{"compound": "Ta3MoC4", "space_group": "I4/mmm", "method": "r2SCAN", "elastic modulus C33 [GPa]": 730.7, "elastic modulus C44 [GPa]": 171.9, "VRH Poisson's ratio": 0.238, "isotropic aggregate VP [km/s]": 6.935, "polycrystalline transverse sound velocity [km/s]": 4.066, "elastic-constant Debye temperature TD [K]": 604.6}
{"compound": "Ir", "method": "HSEsol", "elastic modulus C33 [GPa]": 717, "elastic modulus C44 [GPa]": 324, "elastic modulus C66 [GPa]": 324, "lab value": "C44 256 GPa (single crystal, 300 K)"}
{"compound": "Hf4Al", "space_group": "I4/m", "method": "HSE06", "elastic modulus C33 [GPa]": 154.9, "elastic modulus C44 [GPa]": 87.19, "VRH Poisson's ratio": 0.271, "isotropic aggregate VP [km/s]": 3.978, "polycrystalline transverse sound velocity [km/s]": 2.229, "elastic-constant Debye temperature TD [K]": 266.5}
{"compound": "H6 Mg2 Sr1", "space_group": "P-31m, #162", "method": "PBEsol", "elastic modulus C33 [GPa]": 54.34, "elastic modulus C44 [GPa]": 24.43, "VRH Poisson's ratio": 0.270, "isotropic aggregate VP [km/s]": 5.680, "polycrystalline transverse sound velocity [km/s]": 3.188, "elastic-constant Debye temperature TD [K]": 451.6}
{"compound": "SmScO3", "space_group": "Pnma", "method": "rev-vdW-DF2", "elastic modulus C33 [GPa]": 283, "elastic modulus C44 [GPa]": 84.8, "elastic modulus C66 [GPa]": 104}
{"compound": "Ru3 Ti2", "space_group": "I4/mmm, #139", "method": "PBEsol", "elastic modulus C33 [GPa]": 405.3, "elastic modulus C44 [GPa]": 97.51, "free-carrier plasma energy averaged over all directions [eV]": 4.320, "Drude plasma frequency for light polarized in the basal plane [eV]": 4.754, "c-axis Drude plasma frequency [eV]": 3.285, "(ρλ)_avg over directions [10⁻¹⁶ Ω m²]": 10.42}
{"compound": "LuScCu2O4", "space_group": "P-3m1", "method": "PBEsol", "elastic modulus C33 [GPa]": 353.6, "elastic modulus C44 [GPa]": 16.57, "VRH Poisson's ratio": 0.367, "isotropic aggregate VP [km/s]": 5.535, "polycrystalline transverse sound velocity [km/s]": 2.539, "elastic-constant Debye temperature TD [K]": 358.5}
{"compound": "Mo6 Pb1 Sn1", "space_group": "P4/mmm, #123", "method": "r2SCAN", "elastic modulus C33 [GPa]": 261.9, "elastic modulus C44 [GPa]": 113.9, "VRH Poisson's ratio": 0.391, "isotropic aggregate VP [km/s]": 5.077, "polycrystalline transverse sound velocity [km/s]": 2.150, "elastic-constant Debye temperature TD [K]": 281.6}
{"compound": "As1 Mg2 P1 Sr1", "space_group": "I4mm, #107", "method": "PBEsol", "elastic modulus C33 [GPa]": 79.62, "elastic modulus C44 [GPa]": 0.68, "VRH Poisson's ratio": 0.380, "hole eff. mass (directional harmonic avg.) [m0]": 0.421}
{"compound": "Ti2GaN MAX phase", "method": "PBEsol", "elastic modulus C33 [GPa]": 300, "elastic modulus C44 [GPa]": 129, "elastic modulus C66 [GPa]": 118}
{"compound": "B2AsSb", "space_group": "P-4m2", "method": "PBEsol", "elastic modulus C33 [GPa]": 230.6, "elastic modulus C44 [GPa]": 119.3, "VRH Poisson's ratio": 0.170, "Vickers hardness (empirical model) [GPa]": 15.35, "isotropic aggregate VP [km/s]": 6.660, "polycrystalline transverse sound velocity [km/s]": 4.199}
{"compound": "Ca2 Ni1 Pt3", "space_group": "R-3m, #166", "method": "HSE06", "elastic modulus C33 [GPa]": 206.0, "elastic modulus C44 [GPa]": 45.67, "VRH Poisson's ratio": 0.310, "isotropic aggregate VP [km/s]": 4.277, "polycrystalline transverse sound velocity [km/s]": 2.245, "elastic-constant Debye temperature TD [K]": 286.4}
{"compound": "Al1 Ta2 V3", "space_group": "P4/mmm, #123", "system": "on the lattice of V3W2Al", "method": "r2SCAN", "elastic modulus C33 [GPa]": 327.2, "elastic modulus C44 [GPa]": 58.99, "VRH Poisson's ratio": 0.362, "isotropic aggregate VP [km/s]": 5.433, "polycrystalline transverse sound velocity [km/s]": 2.527, "elastic-constant Debye temperature TD [K]": 348.1}
{"compound": "scheelite-type PbWO4", "method": "RPBE", "elastic modulus C33 [GPa]": 70.2, "elastic modulus C44 [GPa]": 15.3, "elastic modulus C66 [GPa]": 24.5}
{"compound": "As1 In7 P6", "space_group": "R3m, #160", "method": "PBEsol", "elastic modulus C33 [GPa]": 121.3, "elastic modulus C44 [GPa]": 27.44, "VRH Poisson's ratio": 0.292, "Vickers hardness (empirical model) [GPa]": 4.740, "isotropic aggregate VP [km/s]": 4.671, "polycrystalline transverse sound velocity [km/s]": 2.531}
{"compound": "B27 FeB", "method": "BEEF-vdW", "elastic modulus C33 [GPa]": 446, "elastic modulus C44 [GPa]": 199, "elastic modulus C66 [GPa]": 184}
{"compound": "perovskite CaSnO3", "method": "rev-vdW-DF2", "elastic modulus C33 [GPa]": 240, "elastic modulus C44 [GPa]": 70.9, "elastic modulus C66 [GPa]": 90.1}
{"compound": "Mo5 W2", "space_group": "I4/mmm, #139", "method": "r2SCAN", "elastic modulus C33 [GPa]": 509.7, "elastic modulus C44 [GPa]": 117.8, "VRH Poisson's ratio": 0.296, "isotropic aggregate VP [km/s]": 6.037, "polycrystalline transverse sound velocity [km/s]": 3.248, "elastic-constant Debye temperature TD [K]": 431.1}
{"compound": "hexagonal WC", "method": "r2SCAN+D4", "elastic modulus C33 [GPa]": 1011, "elastic modulus C44 [GPa]": 320, "elastic modulus C66 [GPa]": 250, "lab value": "C33 972 GPa (single crystal, ultrasonic pulse-echo), C44 328 GPa (single crystal, ultrasonic pulse-echo)"}
{"compound": "Ti2SnC MAX phase", "method": "r2SCAN+D4", "elastic modulus C33 [GPa]": 286, "elastic modulus C44 [GPa]": 105, "elastic modulus C66 [GPa]": 98.9}
{"compound": "B1 Ga2 In1 Sb4", "space_group": "R3m, #160", "method": "r2SCAN", "elastic modulus C33 [GPa]": 126.8, "elastic modulus C44 [GPa]": 29.35, "VRH Poisson's ratio": 0.261, "Vickers hardness (empirical model) [GPa]": 4.781, "isotropic aggregate VP [km/s]": 4.162, "polycrystalline transverse sound velocity [km/s]": 2.368}
{"compound": "AlB2-type TaB2", "space_group": "P6/mmm", "method": "HSEsol", "elastic modulus C33 [GPa]": 517, "elastic modulus C44 [GPa]": 243, "elastic modulus C66 [GPa]": 261}
{"compound": "Ca1 Cu2 Si1", "space_group": "P63/mmc, #194", "method": "PBEsol", "elastic modulus C33 [GPa]": 103.2, "elastic modulus C44 [GPa]": 23.36, "VRH Poisson's ratio": 0.261, "isotropic aggregate VP [km/s]": 5.258, "polycrystalline transverse sound velocity [km/s]": 2.989, "elastic-constant Debye temperature TD [K]": 381.9}
{"compound": "La2 O2 Zn1", "space_group": "I4/mmm, #139", "method": "PBEsol", "elastic modulus C33 [GPa]": 74.98, "elastic modulus C44 [GPa]": 9.40, "free-carrier plasma energy averaged over all directions [eV]": 3.357, "Drude plasma frequency for light polarized in the basal plane [eV]": 3.868, "c-axis Drude plasma frequency [eV]": 1.968, "(ρλ)_avg over directions [10⁻¹⁶ Ω m²]": 18.43}
{"compound": "La1 O6 Sb1 Zr1", "space_group": "P312, #149", "method": "PBEsol", "elastic modulus C33 [GPa]": 145.8, "elastic modulus C44 [GPa]": 56.59, "VRH Poisson's ratio": 0.325, "isotropic aggregate VP [km/s]": 5.969, "polycrystalline transverse sound velocity [km/s]": 3.040, "elastic-constant Debye temperature TD [K]": 417.1}